Calculated properties

the Pd-In-Bi compound Pd₅InBi (No. 123) was studied in r2SCAN meta-GGA, where its Pd-4d N(EF) per eV per Pd atom equals 0.13, its In-5s N(EF) per eV per In atom equals 0.039, its In-5p N(EF) per eV per In atom equals 0.19, its Bi-6s N(EF) per eV per Bi atom equals 0.047 and its Bi-6p N(EF) per eV per Bi atom equals 0.31.

Within r2SCAN+rVV10, BiCuP₂Se₆ (No. 163) is found to have a volume of 24.6 A^3/atom. When it is measured, the volume is 24.57 Å³/atom (293 K, diffraction).

the Sc-W-Mn compound ScWMn (No. 74) was studied in r2SCAN meta-GGA, where its resistivity–mean free path product along the worst axis equals 27.3 ×10⁻¹⁶ Ω m².

ordered Cd₀.₆Mg₀.₄S (No. 160) was studied in r2SCAN meta-GGA, where its calculated band gap Eg equals 2.03 eV.